InAlN2 (space group R3m) by LAK -> hole effective mass (harmonic mean over directions) 0.502 m_e
double perovskite Ba2MgWO6 by DFT-LDA (remark: doubtful) -> hole effective mass (harmonic mean over directions) 1.769 m_e
hexagonal Li3Sb by TASK -> hole effective mass (harmonic mean over directions) 0.527 m_e
Cs2LiGaH4F2 (space group C2/m) by GLLB-SC -> hole effective mass (harmonic mean over directions) 1.367 m_e
zinc-blende CdTe (space group F-43m), +3.6% biaxial strain in the (001) plane by DFT (PBEsol) -> hole effective mass (harmonic mean over directions) 0.103 m_e, VRH shear modulus G 13.93 GPa, Hill-averaged Young's modulus 37.15 GPa, ΔE vs. the undeformed cell 10.28 meV per atom, mean in-plane stress (negative in compression) 1.313 GPa [measured: unstrained CdTe (F-43m): hole mass 0.72 mₑ (of the heavy hole), shear modulus 14.2 GPa; unstrained CdTe (zincblende, F-43m): Young's modulus 37 GPa]
CdMgS2 (space group P3m1) by DFT (PBEsol) -> hole effective mass (harmonic mean over directions) 0.504 m_e, VRH shear modulus G 17.01 GPa, Hill-averaged Young's modulus 46.63 GPa, elastic tensor component C11 84.91 GPa, elastic tensor component C12 52.06 GPa
cubic perovskite CsCdF3 by DFT (PBEsol) (remark: doubtful) -> hole effective mass (harmonic mean over directions) 1.020 m_e
GaAlN2 (space group R3m), under 4.5 GPa pressure by DFT (PBEsol) -> hole effective mass (harmonic mean over directions) 0.523 m_e
HfZrN2Br2, freestanding sheet by DFT (PBEsol) -> hole effective mass (harmonic mean over directions) 1.417 m_e
Cd5S3Se2 (space group Cm), biaxially strained by -1.5% in the (001) plane by DFT (r2SCAN) -> hole effective mass (harmonic mean over directions) 0.306 m_e
CsKGe2Br6 (space group Pm), under uniaxial strain of -1% in the [100] direction by r2SCAN+D3(BJ) (remark: doubtful) -> hole effective mass (harmonic mean over directions) 2.463 m_e
TiCoBi (space group F-43m) by DFT (r2SCAN) -> hole effective mass (harmonic mean over directions) 0.605 m_e